| Crystal | Space group | System | Method | Result | observed |
|---|---|---|---|---|---|
| triclinic C15H13BrCl2N2O3 | P-1 | - | r²SCAN+rVV10 | calculated energy gap 2.99 eV | - |
| AgF | - | sheet, -1% biaxial strain in its plane | DFT (LDA) | work function 8.08 eV | - |
| tetragonal Al2ZnIr2MnTi2 | P-4m2 | - | DFT (r2SCAN) | Zn 3d PDOS per atom integrated over occupied states 9.9; occupied Zn 3d band centre relative to E_F -8.03 eV; Al 3p PDOS per atom integrated over occupied states 2.6; occupied Al 3p band centre relative to E_F -3.84 eV | - |
| Pd2CuZn3Ga3 | P-62m | - | DFT (r2SCAN) | Cu quadrupolar coupling constant C_Q (absolute value) 9.38 MHz; maximum copper nuclear quadrupole resonance (NQR) frequency 4.69 MHz; zz component of the Zn electric-field-gradient tensor in its principal axis system 3.05 ×10²¹ V/m²; Zn quadrupolar asymmetry parameter η_Q 0.54; Zn quadrupolar coupling constant C_Q (absolute value) 9.01 MHz; maximum zinc nuclear quadrupole resonance (NQR) frequency 2.57 MHz | - |
| tetragonal PtNi2Cr | I-4m2 | - | DFT (r2SCAN) | bare plasma frequency ω_pl 3.89 eV; √⟨v_F²⟩ 2.73 ×10⁵ m/s; resistivity–mean free path product (ρλ) 9.47 ×10⁻¹⁶ Ω m²; minimum plasma frequency 3.30 eV; maximum plasma frequency 4.15 eV; product of bulk resistivity and mean free path (ρ_0λ) along the optimal axis 8.83 ×10⁻¹⁶ Ω m² | - |
| monoclinic TiUK2Te4 | P2/m | - | r²SCAN+rVV10 | distance to the convex hull 14 meV atom⁻¹; E_coh per atom 3.98 eV atom⁻¹; volumetric mass density 5.45 g/cm^3; formation energy E_f calculated with spin–orbit coupling (SOC) -1.123 eV atom⁻¹ | - |
| Rb2U3O8(SeO3)2 | P-1 | - | DFT (r2SCAN) | distance to the convex hull 0.0 meV atom⁻¹; E_coh per atom 5.49 eV atom⁻¹; volumetric mass density 5.40 g/cm^3; formation energy E_f calculated with spin–orbit coupling (SOC) -2.521 eV atom⁻¹ | - |
| monoclinic Pd3Ta4Se12 | C2/m | - | r²SCAN+rVV10 | V/N 22.2 Å³ per atom | - |
| L21 GaTiRu2 | - | - | DFT (r2SCAN) | Ru 4d PDOS per atom integrated over occupied states 7.4; occupied Ru 4d band centre relative to E_F -2.08 eV; Ti 3d PDOS per atom integrated over occupied states 2.7; occupied Ti 3d band centre relative to E_F -2.04 eV; Ga 4s PDOS per atom integrated over occupied states 1.1; occupied Ga 4s band centre relative to E_F -6.90 eV | - |
| monoclinic TaScSr2S6 | P21/c | - | DFT (r2SCAN) | stiffness coefficient c46 -0.5 GPa | - |
| K2UZrS4 | P2/m | - | DFT (r2SCAN) | mean Bader charge on potassium atoms 0.79 e; mean Bader charge on uranium atoms 1.90 e; mean Bader charge on zirconium atoms 1.97 e; mean Bader charge on sulfur atoms -1.36 e | - |
| tetragonal InIr5Ca2B2 | P4/mbm | - | DFT (r2SCAN) | lightness (L*) 75; a* value -3; color parameter b* 4; metric chroma C*_ab 5 | - |
| monoclinic ZnMgSe2 | Cm | - | r²SCAN+rVV10 and r²SCAN | stiffness coefficient c11 99.6 GPa; stiffness coefficient c12 33.8 GPa; stiffness coefficient c13 43.2 GPa; stiffness coefficient c22 95.4 GPa; stiffness coefficient c23 45.5 GPa; stiffness coefficient c33 88.0 GPa | - |
| rhombohedral Ti2Cs2S9 | R3 | - | r²SCAN+rVV10 | effective mass of electrons 2.80 m₀ | - |
| orthorhombic IrCa4Sr | Immm | - | DFT (r2SCAN) | mean Bader basin volume V_Bader of Sr 40.3 Å3; mean Bader basin volume V_Bader of Ca 31.4 Å3; mean Bader basin volume V_Bader of Ir 64.3 Å3 | - |
| orthorhombic SnHfO4 | Cmmm | temperature: 300, grain: 20 | Boltzmann equation in r²SCAN | isotropic average of the lattice thermal conductivity tensor at room temperature (Boltzmann transport, r2SCAN meta-GGA) 32.91 W/(m K); lattice contribution to the thermal conductivity along the least conducting axis at room temperature, calculated by solving the BTE with the r²SCAN functional 25.31 W/(m K); ratio of κ_L in the most conductive direction to that in the least conductive at room temperature (Boltzmann transport, r²SCAN) 1.84; ⟨Γ/ω⟩ (phonon BTE, r2SCAN, 300 K) 1.04 %; relative coherence contribution to the lattice thermal conductivity at room temperature (BTE, r2SCAN) 0.95 %; r2SCAN orientationally averaged lattice thermal conductivity κ_lat for 20 nm grains at room temperature 9.6 W/(m K) | - |
| cubic InV3 | Pm-3n | - | DFT (r2SCAN) | volumetric mass density 6.93 g/cm^3; E_coh per atom 4.09 eV atom⁻¹; Fermi-level density of states 0.495 per eV per atom | - |
| rhombohedral Ti4GeSe8 | R-3m | - | DFT (r2SCAN) | rigidity modulus 32.4 GPa; Young's modulus 77.3 GPa; negative ratio of transverse to axial strain 0.19; volumetric mass density 5.02 g/cm^3; modulus of hydrostatic compression 40.1 GPa; elastic anisotropy (universal index) 0.79 | - |
| cubic Co6La12Sr | Im-3 | - | DFT (r2SCAN) | number of interstitial electrons per formula unit 0.54 | - |
| tetragonal CrMo3V4 | P4/mmm | - | DFT (r2SCAN) | bare plasma frequency ω_pl 6.28 eV; √⟨v_F²⟩ 5.10 ×10⁵ m/s; resistivity–mean free path product (ρλ) 7.17 ×10⁻¹⁶ Ω m²; minimum plasma frequency 5.07 eV; maximum plasma frequency 6.81 eV; product of bulk resistivity and mean free path (ρ_0λ) along the optimal axis 6.04 ×10⁻¹⁶ Ω m² | - |
| Sr3SiO(010) [Pnma]/Ba3SiO5(001) [I4/mcm] heterojunction | - | - | r²SCAN+rVV10 with HSE06 band edges | valence band lineup (Sr3SiO measured from Ba3SiO5) 3.52 eV; conduction band lineup (Sr3SiO measured from Ba3SiO5) -0.74 eV | - |
| OII-hafnium oxide | - | - | DFT (r2SCAN) | bulk-to-shear modulus ratio 2.41; speed of sound (longitudinal) 5.76 km s⁻¹; S-wave velocity V_S 2.98 km s⁻¹; average sound velocity 3.34 km s⁻¹; Debye temperature T_D 463 K; minimum phonon thermal conductivity 1.4 W/(m K) | HfO2 (P21/c): Debye temperature = 484 K (polycrystal, from elastic constants, from sonic-resonance elastic moduli) |
| orthorhombic AlCuCoTi | Pmm2 | - | PBEsol+DMFT | calculated energy gap 0.00 eV | - |
| rhombohedral Zr2CTe | R3m | - | DFT (r2SCAN) | lightness (L*) 70; a* value 3; color parameter b* 2; metric chroma C*_ab 3 | - |